Calculated properties

At the HSE level, Cu5GaO4 (P-3m1) shows a theoretical band gap of 1.41 eV.
According to HSE, MgPdO3 (P63/mmc) has a theoretical band gap of 3.10 eV.
At the HSE level, TaIrGe (P-62m) shows a theoretical band gap of 0.00 eV. Experimentally, TaIrGe (cubic half-Heusler (LiAlSi-type), F-43m) has a band gap of 1.64 eV (ceramic, 300 K, UV-vis diffuse reflectance).
At the HSE level, SrRu2O6 (P-31m) (+1.5% equibiaxial strain in (11-20)) shows a theoretical band gap of 0.00 eV. Experiment gives unstrained SrRu2O6 (P-31m) a band gap of 0.4 eV (single crystal, 10 K, Ru L3 RIXS).
At the GW (G₀W₀@r2SCAN) level, NdZnPO (R-3m) (remark: 4f levels left out) shows a theoretical band gap of 2.17 eV.
According to r2SCAN0, Na3Ag3Sb2 (R-3m) (-1% axial strain in the [0001] direction) has a theoretical band gap of 1.60 eV.
At the HSE level, EuTa2O6 (Pnma) shows a theoretical band gap of 0.92 eV.
At the HSE level, K2Os3VO12 (Cm) shows a theoretical band gap of 0.36 eV.